Simulation summary

We ran r²SCAN on tetragonal Au4 Ba2 Ge3 Mg1 (P$\bar{4}$m2) and found that its unscreened Drude plasma energy is 4.04 eV, its lowest principal unscreened plasma frequency is 3.41 eV, its lowest plasmon energy is 11.52 eV, its α$_{s}$ (opaque sample) is 43 %, its luminous transmittance of a 10 nm thick film is 25 % and its hyperbolic bandwidth is 0.00 eV.

Measurements on BaMnO3 (15R hexagonal perovskite, R-3m) find a Debye temperature of 358 K (ceramic, calorimetric, relaxation calorimetry). We ran r²SCAN+U on 9R-BaMnO3 (R-3m) and found that its phonon cutoff frequency is 726 cm-1, its maximum ω$_{LO}$(Γ) is 717 cm-1, its mean phonon frequency is 337 cm-1, its Debye temperature Θ$_{D}$ based on the mean phonon frequency ⟨ω⟩ is 647 K, its max. phononic bandgap width is 0 cm-1 and its E$_{ZPE}$ is 62.8 meV/atom.

We ran r²SCAN+rVV10 on a-Al$_{0.54}$Hf$_{0.46}$O$_{1.034}$N$_{0.464}$ (remark: a learned potential made the glass) and found that its minimum thermal conductivity at 300 K (Cahill-Pohl model) is 1.1 W/m·K, its glass-limit thermal conductivity from Cahill's formula for T ≫ Θ$_{D}$ is 1.3 W/m·K, its longitudinal sound velocity is 5.66 km s⁻¹ and its S-wave velocity is 3.08 km s⁻¹.

When rhombohedral C2 K1 Ni1 O6 (R$\bar{3}$) is calculated with r²SCAN+U, the absolute value of eQV_zz/h at the oxygen nucleus is 6.50 MHz and the position of the highest-frequency peak in the oxygen NQR spectrum is 1.87 MHz.

We ran r²SCAN on trigonal N3 Sc2 Y1 (P$\bar{3}$m1) (remark: without LO-TO splitting) and found that its highest-frequency Γ mode without LO–TO splitting is 634 cm-1.

We ran r²SCAN on trigonal Ga6 Rh1 Sr2 (P$\bar{3}$m1) and found that its calculated E$_{g}$ is 0.0 eV.

We ran HSE06 + SOC on CB electrons in LiNbO3-type zinc metagermanate (R3c) and found that its S (600 K, doping 1e+18 cm⁻³) is -415 uV/K, its S (600 K, doping 1e+19 cm⁻³) is -224 uV/K and its S (600 K, doping 1e+20 cm⁻³) is -76 uV/K.

When tetragonal Bi1 Ni1 O6 Sb1 (P4$_{2}$nm) (temp. 600 K) is calculated with r²SCAN+U, the phonon frequency below which 50% of the heat is carried for a grain size of 100 nm is 83 cm-1 and the phonon frequency below which 90% of the heat is carried for a grain size of 100 nm is 212 cm-1.

When monoclinic barium orthogermanate (Ba$_{2}$GeO$_{4}$) (P2$_{1}$/c) is calculated with r²SCAN, the bandgap pressure coefficient α$_{P}$ is 97.9 meV/GPa, the calculated hydrostatic deformation potential of the gap (dE_g/dlnV) is -6.66 eV, the calculated dE_g^dir/d ln V is -6.99 eV and the bulk modulus −V(∂P/∂V) is 68.0 GPa.

We ran r²SCAN+rVV10 on C6H12N2O7Te (P-1) and found that its energy above the ground-state hull is 204 meV/atom, its cohesive energy of the solid is 4.40 eV atom⁻¹, its crystallographic density D$_{x}$ is 2.33 g/cm3 and its SOC-corrected formation energy is -0.597 eV atom⁻¹.

We ran r²SCAN on cubic C1 Rh3 Zn1 (Pm$\bar{3}$m) and found that its wavelength at the reflectance minimum is 470 nm and its dip reflectance is 49 %.

We ran LAK on MgCd3Se2Te2 (Cmm2) (remark: doubtful: it includes the strain energy of another functional's geometry) and found that its formation energy is -0.8 eV atom⁻¹.